Reported measurements

As measured, CdAl2S4 (spinel, Fd-3m, 56 atoms per cell, metastable high-pressure phase) is found to have a cell volume of 1074 Å³.

As measured, SnO (P4/nmm, Z = 2) is found to have a cell volume of 69.89 Å³.

HoIn (CsCl type, Pm-3m, 2 atoms per cell, 298 K) was studied experimentally, and its cell volume equals 53.75 Å³.

CsAlH8N4 (P4/n, 28 atoms per cell, diffraction) was studied experimentally, and its cell volume equals 308.7 Å³.

Ti2AlN (H phase, hexagonal, P63/mmc, Z = 2) was studied experimentally, and its cell volume equals 105.7 Å³.

As measured, NaC5O4N2H5 (P-1, 34 atoms per cell, 93 K, diffraction) is found to have a cell volume of 358 Å³.

Li2MnP2O7 (P21/c, Z = 4, 295 K, diffraction) was studied experimentally, and its cell volume equals 531.9 Å³.

ErAu (Cmcm, Z = 4) was studied experimentally, and its cell volume equals 180.7 Å³.

Cs2PbI2Cl2 (I4/mmm, Z = 2, single crystal, 293 K, single-crystal X-ray diffraction) was studied experimentally, and its cell volume equals 600.2 Å³.

Mn4Si7 (tetragonal, P-4c2, 44 atoms per cell, powder diffraction file) was studied experimentally, and its cell volume equals 534.9 Å³.

La2Cu2O5 (Pbam, Z = 2, 10 K, diffraction) was studied experimentally, and its cell volume equals 224 Å³.

As measured, Ba3MnNb2O9 (P-3m1, Z = 1, 1.5 K, neutron powder diffraction) is found to have a cell volume of 208.1 Å³.